{"formula": "cubic Al1 O3 Pu1", "sg": "Pm-3m", "xc": "r²SCAN shifted to the HSE06 gap", "long-wavelength refractive index": 2.16, "high-frequency relative permittivity": 4.66, "index of refraction n for 589 nm light": 2.27, "Abbe's number": 7.3, "energy at which direct absorption first reaches 1 per micrometre [eV]": 2.80, "calculated absorption threshold measured from the band-gap energy [eV]": 0.16}
{"formula": "Ba3Sn2As4", "sg": "P21/c", "xc": "r²SCAN+rVV10 shifted to the HSE06 gap", "long-wavelength refractive index": 3.17, "high-frequency relative permittivity": 10.0, "index of refraction n for 589 nm light": 3.74, "double refraction at long wavelengths": 0.154, "birefringence at 589 nm": 0.373, "energy at which direct absorption first reaches 1 per micrometre [eV]": 1.51}
{"formula": "monoclinic Li2 Ni2 O6 Pd1", "sg": "C2/m", "xc": "r²SCAN+U shifted to the HSE06 gap", "long-wavelength refractive index": 2.43, "high-frequency relative permittivity": 5.91, "index of refraction n for 589 nm light": 2.63, "double refraction at long wavelengths": 0.452, "birefringence at 589 nm": 0.518, "energy at which direct absorption first reaches 1 per micrometre [eV]": 2.35}
{"formula": "rhombohedral La2 Mn1 O6 Sn1", "sg": "R-3", "xc": "r²SCAN+U shifted to the HSE06 gap", "long-wavelength refractive index": 2.07, "high-frequency relative permittivity": 4.27, "index of refraction n for 589 nm light": 2.12, "double refraction at long wavelengths": 0.084, "birefringence at 589 nm": 0.090, "Abbe's number": 31}
{"formula": "K3VBr6", "sg": "R-3c", "xc": "r²SCAN+U+rVV10 shifted to the HSE06 gap", "long-wavelength refractive index": 1.77, "high-frequency relative permittivity": 3.14, "index of refraction n for 589 nm light": 1.83, "double refraction at long wavelengths": 0.009, "birefringence at 589 nm": 0.007, "Abbe's number": 17}
{"formula": "trigonal Ag1 Mo1 O6 Ta1", "sg": "P-31c", "xc": "r²SCAN shifted to the HSE06 gap", "long-wavelength refractive index": 2.52, "high-frequency relative permittivity": 6.33, "index of refraction n for 589 nm light": 2.88, "double refraction at long wavelengths": 0.086, "birefringence at 589 nm": 0.029, "energy at which direct absorption first reaches 1 per micrometre [eV]": 2.31}
{"formula": "tetragonal Br4 F4 Sn1 Sr3", "sg": "P4mm", "xc": "r²SCAN shifted to the HSE06 gap", "long-wavelength refractive index": 1.91, "high-frequency relative permittivity": 3.64, "index of refraction n for 589 nm light": 1.96, "double refraction at long wavelengths": 0.082, "birefringence at 589 nm": 0.096, "Abbe's number": 23}
{"formula": "trigonal Co1 O8 Tc2", "sg": "P-3m1", "xc": "r²SCAN+U+rVV10 shifted to the HSE06 gap", "long-wavelength refractive index": 2.17, "high-frequency relative permittivity": 4.72, "index of refraction n for 589 nm light": 2.29, "double refraction at long wavelengths": 0.035, "birefringence at 589 nm": 0.060, "Abbe's number": 13}
{"formula": "monoclinic As2 Ba1 S4", "sg": "P2_1/c", "xc": "r²SCAN+rVV10 shifted to the HSE06 gap", "long-wavelength refractive index": 2.68, "high-frequency relative permittivity": 7.17, "index of refraction n for 589 nm light": 2.95, "double refraction at long wavelengths": 0.105, "birefringence at 589 nm": 0.153, "energy at which direct absorption first reaches 1 per micrometre [eV]": 2.50}
{"formula": "trigonal Br1 N1 Nd2 O1", "sg": "P3m1", "xc": "r²SCAN shifted to the HSE06 gap", "long-wavelength refractive index": 2.19, "high-frequency relative permittivity": 4.81, "index of refraction n for 589 nm light": 2.27, "double refraction at long wavelengths": 0.002, "birefringence at 589 nm": 0.004, "Abbe's number": 21}
{"formula": "orthorhombic Be1 Br1 Cl1", "sg": "Ima2", "xc": "r²SCAN+rVV10 shifted to the HSE06 gap", "long-wavelength refractive index": 1.72, "high-frequency relative permittivity": 2.97, "index of refraction n for 589 nm light": 1.74, "double refraction at long wavelengths": 0.046, "birefringence at 589 nm": 0.048, "Abbe's number": 49}
{"formula": "rhombohedral Be2 Cl8 Cs1 Sb1", "sg": "R-3", "xc": "r²SCAN+rVV10 shifted to the HSE06 gap", "long-wavelength refractive index": 1.92, "high-frequency relative permittivity": 3.69, "index of refraction n for 589 nm light": 1.99, "double refraction at long wavelengths": 0.014, "birefringence at 589 nm": 0.018, "Abbe's number": 19}
{"formula": "holmium aluminate perovskite", "xc": "r²SCAN shifted to the HSE06 gap", "long-wavelength refractive index": 1.89, "high-frequency relative permittivity": 3.59, "index of refraction n for 589 nm light": 1.91, "double refraction at long wavelengths": 0.029, "birefringence at 589 nm": 0.031, "Abbe's number": 65}
{"formula": "tetragonal La2 Mn2 O3 Se2", "sg": "I4/mmm", "xc": "r²SCAN shifted to the HSE06 gap", "long-wavelength refractive index": 2.36, "high-frequency relative permittivity": 5.58, "index of refraction n for 589 nm light": 2.47, "double refraction at long wavelengths": 0.079, "birefringence at 589 nm": 0.108, "energy at which direct absorption first reaches 1 per micrometre [eV]": 3.12}
{"formula": "orthorhombic Br1 I1 K2", "sg": "Pmmn", "xc": "r²SCAN+rVV10 shifted to the HSE06 gap", "long-wavelength refractive index": 1.67, "high-frequency relative permittivity": 2.80, "index of refraction n for 589 nm light": 1.71, "double refraction at long wavelengths": 0.002, "birefringence at 589 nm": 0.002, "Abbe's number": 31}
{"formula": "3R-WSe2", "sg": "R3m", "xc": "r²SCAN+rVV10 shifted to the HSE06 gap", "long-wavelength refractive index": 3.44, "high-frequency relative permittivity": 11.9, "index of refraction n for 589 nm light": 4.21, "double refraction at long wavelengths": 0.672, "birefringence at 589 nm": 1.410, "energy at which direct absorption first reaches 1 per micrometre [eV]": 2.03, "measured": "WSe2 (P63/mmc): refractive index = 4.5 (at 589 nm, only one index listed); WSe2 (layered, uniaxial, P63/mmc): size of the birefringence = 1.34 (at 1550 nm, optically negative, spectroscopic ellipsometry)"}